Compound; Space group; Case; experimental value; Method; Remark; Result
Nb3Mo4Cr; No. 123; -; -; r2SCAN; -; "width of the energy range where the principal components of Re ε differ in sign 0.00 eV; mean ε2 over 800–2500 nm (interband only, no Drude term) 40"
pyrite-type PtSb2; Pa-3; -; volume = 22.28 Å³/atom (diffraction); PBEsol; -; average volume per atom 22.5 Å^3/atom
α-Sr2Cu(BO3)2; -; -; -; HSE06; -; computed bandgap energy 3.76 eV
Cu2ZnSiSe4; Pmn21; -; -; r2SCAN; -; "lattice contribution to the thermal conductivity along a at 300 K (Boltzmann transport, r2SCAN functional) 4.99 W m⁻¹ K⁻¹; b-axis lattice thermal conductivity at 300 K from the Boltzmann transport equation with r2SCAN 4.36 W m⁻¹ K⁻¹; lattice thermal conductivity along [001] at 300 K obtained by solving the BTE with r2SCAN force constants 5.44 W m⁻¹ K⁻¹; Λ at κ_cum/κL = 0.5 (r2SCAN phonon BTE, 300 K) 167.7 nm; directionally averaged lattice thermal conductivity κl at 300 K for a monoisotopic composition (Peierls–Boltzmann equation, r2SCAN) 4.98 W m⁻¹ K⁻¹; proportion of heat-carrying phonon scattering due to four-phonon interactions in an r2SCAN BTE calculation at 300 K 12.0 %"
C10H8B2N4F4; No. 12; -; -; r2SCAN+rVV10; -; "C11 65.2 GPa; C12 -0.8 GPa; C13 5.6 GPa; C22 26.2 GPa; C23 10.9 GPa; C33 32.0 GPa"
beta-ruthenium tetraphosphide; -; -; -; HSE06 + spin-orbit coupling; -; "Seebeck coefficient along the most conductive principal axis at 900 K without doping 370 μV K⁻¹; thermoelectric power of the undoped crystal along its second-best conducting axis at 900 K -209 μV K⁻¹; 900 K undoped thermopower along the axis of third-highest σ -453 μV K⁻¹"
amorphous HfAl2O5; -; Ru on Al's site, mean over sites; -; HSE06; "this method failed its lab check; a learned potential made the glass"; "ε(0/-1) − Ev 3.55 eV; Ec − ε(0/-1) 2.18 eV"
CeCu2Ge2; No. 139; -; -; r2SCAN; -; density 7.80 g cm⁻³